Formula & Symmetry & System & Method & Result & expt. \\
\hline
Al2PAs & P-4m2 & - & PET-MAD-S 1.6 (machine-learned potential) & B0 73 GPa & - \\
stannite Cu2ZnSiS4 & No. 121 & - & DFT-r2SCAN & density ρ 4.05 g/cc; ΔE vs. competing phases -12 meV per atom; atomization energy per atom 3.89 eV/atom & Cu2ZnSiS4 (α, orthorhombic): density = 3.964 g/cm³ (X-ray density) \\
CoAl2CrO6 & No. 146 & - & DFT-PBE & computed bandgap energy 0.90 eV & - \\
PaTi2O2 & No. 65 & - & DFT-r2SCAN & heat of formation -2.24 eV/atom & - \\
L10 PdAu & P4/mmm & - & DFT-PBEsol & mean atomic volume 15.7 Å3/atom & - \\
NbSiC2 & No. 156 & - & DFT-PBEsol & heat of formation 0.14 eV/atom & - \\
Ta3TiC4 & No. 65 & - & DFT-PBE & mean atomic volume 11.0 Å3/atom & - \\
ThZnAs2 & I4/mcm & - & DFT-r2SCAN & density ρ 8.63 g/cc; atomization energy per atom 4.18 eV/atom; Fermi-level density of states 0.189 per eV per atom & - \\
Na2ZrF6 & No. 149 & - & r2SCAN0 & heat of formation -3.69 eV/atom & - \\
Co2SeS3 & Pm & double counting: fixed, kelvin: 600 & PBEsol+DMFT at 600 K with a fixed double counting & magnetic-ion share of the DMFT DOS at the gap edge where that share is smaller (0 if gapless or if a wide band sets the gap) 0.0 % & - \\
L12 ScAl3 & - & +2.4% biaxial strain in the (111) plane, other dimensions held & DFT-PBE & electronic density of states near the Fermi level (within about 0.2 eV) 0.362 states/eV per atom; Fermi-surface average of vF 6.582 10⁵ m/s; energy relative to the unstrained structure 12.37 meV per atom; average in-plane stress (tensile positive) 4.492 GPa & - \\
A15 Nb3Sn & No. 223 & - & DFT-PBE & mean atomic volume 18.7 Å3/atom & volume = 18.33 Å³/atom (diffraction) \\
LaLuSe2 & No. 166 & - & DFT-r2SCAN & shear modulus μ 40 GPa; Young's modulus E 103 GPa & - \\
WPdP8 & No. 163 & - & DFT-r2SCAN & mean atomic volume 15.4 Å3/atom & - \\
KLi6AsS2 & No. 166 & - & DFT-r2SCAN & heat of formation -1.16 eV/atom & - \\
BaNbN2 & No. 129 & - & DFT-r2SCAN & density ρ 6.25 g/cc; ΔE vs. competing phases 128 meV per atom; atomization energy per atom 5.66 eV/atom; Fermi-level density of states 0.51 per eV per atom & - \\
BaMnRuP2 & No. 123 & - & DFT-r2SCAN & density ρ 5.72 g/cc; ΔE vs. competing phases 2 meV per atom; atomization energy per atom 4.73 eV/atom; Fermi-level density of states 0.20 per eV per atom & - \\
MoNi4Rh4 & No. 139 & - & DFT-PBE & heat of formation -0.09 eV/atom & - \\
KPtSb & No. 194 & - & DFT-r2SCAN & density ρ 6.52 g/cc; atomization energy per atom 3.49 eV/atom; Fermi-level density of states 0.77 per eV per atom & - \\
sulvanite Cu3NbTe4 & - & - & HSEsol & computed Eg^dir 2.04 eV; density ρ 6.39 g/cc; ΔE vs. competing phases -67 meV per atom & - \\
WPo3O9 & R-3 & - & DFT-r2SCAN & heat of formation -1.42 eV/atom & - \\
Ni2RuAl2 & No. 139 & - & DFT-r2SCAN & mean atomic volume 12.2 Å3/atom & - \\
TlPF6 & R-3m & Cd substituting for Tl, under -1% of biaxial strain in the (0001) plane (on the ordered crystal's own axes), 1 in 4 & HSE06@PBE & computed HOMO-LUMO energy gap ΔEHL 1.638 eV; total spin magnetic moment of the cell 1 Bohr magnetons; maximum spin magnetic moment on a single atom 0.334 Bohr magnetons & - \\
Hf2PdH2 & No. 139 & - & DFT-PBEsol & clean-limit coherence length 66 nm; product λ⟨ω²⟩ of EPC constant and mean square phonon frequency 1313 meV²; Fermi-surface variation of the superconducting energy gap Δ 53 %; clean-limit London penetration depth 53 nm; logarithmically averaged phonon energy ħω_log 10.3 meV & - \\